First-principles data

Formula & Space group & System & Theory & Remark & Result & experiment \\
\hline
BaSrGa & I4mm & - & r2SCAN+rVV10 & - & bulk modulus B0 18 GPa & - \\
ScTaIr2Sb2 & #31 & - & HSE06 & - & high-frequency dielectric constant 13.9; RI 3.73; linear birefringence 0.006; reflectivity below the band gap 0.334; electronic polarizability αe 23.6 Å³ per formula unit & - \\
Pr2Te4O11 & #15 & at 300 K & r2SCAN & - & phonon frequency below which 50% of the heat is carried for a grain size of 100 nm 46 cm-1; phonon frequency below which 90% of the heat is carried for a grain size of 100 nm 182 cm-1 & - \\
C24H12B2N4S4 & P-1 & at 1.5 GPa & r2SCAN+D4 & - & mean atomic volume 11 Å^3/atom & C24H12B2N4S4 (P-1) at ambient pressure: volume = 12.53 Å³/atom (173 K, diffraction) \\
Ti7Zn2In3 & #69 & - & r2SCAN & - & mean atomic volume 18 Å^3/atom & - \\
AuGeS & Pmn21 & - & r2SCAN & - & S 3p orbital occupancy per atom 4.6; occupied S 3p band center relative to the Fermi level -3.78 eV & - \\
PdTeSe & P21/m & (010) surface, 9.8 Å film & HSE12s & - & density of states within about 0.2 eV of the Fermi energy 0.222 states/eV per atom & - \\
IrAsSe & #198 & - & vdW-DF2 & - & mean atomic volume 20 Å^3/atom & - \\
SrSn3O4 & #190 & - & r2SCAN & - & ΔE_hull 72 meV per atom; cohesive energy per atom 4.70 eV per atom; volumetric mass density 5.80 g/cm^3; ΔEf with SOC -1.822 eV per atom & - \\
BaNi6B4 & #164 & - & r2SCAN & - & L* (CIELAB colour) 74; CIELAB a* -1; b* coordinate in CIELAB colour space 6; CIELAB chroma C* 6 & - \\
A15 V3Pd & Pm-3n & In substituting for V, 1 in 24 & BEEF-vdW & doubtful: it includes the strain energy of another functional's geometry & energy of substitution 0.5 eV & - \\
NbRuRhGa & #216 & - & PET-OMat-S (machine-learned potential) & - & mean atomic volume 15 Å^3/atom & - \\
monoclinic 1T'-tungsten(IV) telluride & - & - & r2SCAN+rVV10 & - & single-crystal elastic constant C46 -0.8 GPa & - \\
RuPtCoAl3 & #99 & -1.5% biaxial strain in the (001) plane & PET-OMat-S (machine-learned potential) & - & mean atomic volume 13 Å^3/atom & - \\
CaYPt2 & - & (110) thin film, about 10 Å thick (on the ordered crystal's own axes), with Cd for the outermost Ca & PBEsol & doubtful & density of states within about 0.2 eV of the Fermi energy 0.471 states/eV per atom & - \\
CsLuO2 & #194 & - & HSE06+BSE & - & index of refraction at 589 nm (excitons included) 2.040 & - \\